First-principles data

Q: What does PBEsol+DMFT give for Co4Pd3Pt2 (C2/m) (on the lattice of Co4Pd3Ni2)?
A: The largest long-lived d-shell local moment in the paramagnetic state is 1.185 Bohr magnetons, the maximum instantaneous local moment of a d shell is 1.741 Bohr magnetons and the quasiparticle mass enhancement is 2.452.

Task: estimate the DFT-r2SCAN result for tetragonal Pd4HgF12 (I4/mmm).
Answer: average volume per atom 15 Å^3/atom

Task: estimate the PET-MAD-S 1.6 (machine-learned potential) result for tetragonal bismuth oxyselenide (I4/mmm).
Answer: average volume per atom 19 Å^3/atom
Measurements on it find a volume of 18.49 Å³/atom (diffraction).

Task: estimate the DFT-r2SCAN result for orthorhombic Sn4PtRhSr2 (Amm2).
Answer: average Bader charge of Sr 1.37 e, average Bader charge of Rh -1.10 e, average Bader charge of Pt -1.45 e and average Bader charge of Sn -0.05 e

Task: estimate the DFT-r2SCAN result for chalcopyrite-type zinc silicon phosphide.
Answer: modulus of rigidity 59.9 GPa, tensile modulus 148 GPa, Poisson's ratio ν 0.24, ρ 3.41 g/cm3, B 93.7 GPa and A^U 0.48
Experiment gives it a density of 3.39 g/cm³ (X-ray) and a bulk modulus of 97.5 GPa (powder).

Q: What does DFT-r2SCAN give for hexagonal MgCaGe (P6_3/mmc)?
A: The average volume per atom is 23 Å^3/atom.

Task: estimate the DFT-r2SCAN result for monoclinic GaNiLa2 (P2_1/m).
Answer: density of states at the Fermi energy 0.85 per eV per atom

Q: What does PET-OMat-S (machine-learned potential) give for tetragonal InTe (I4/mcm) (+2.4% uniaxial strain along [001])?
A: The average volume per atom is 34 Å^3/atom.
Measurements on unstrained InTe (Fm-3m) find a volume of 29.22 Å³/atom (diffraction).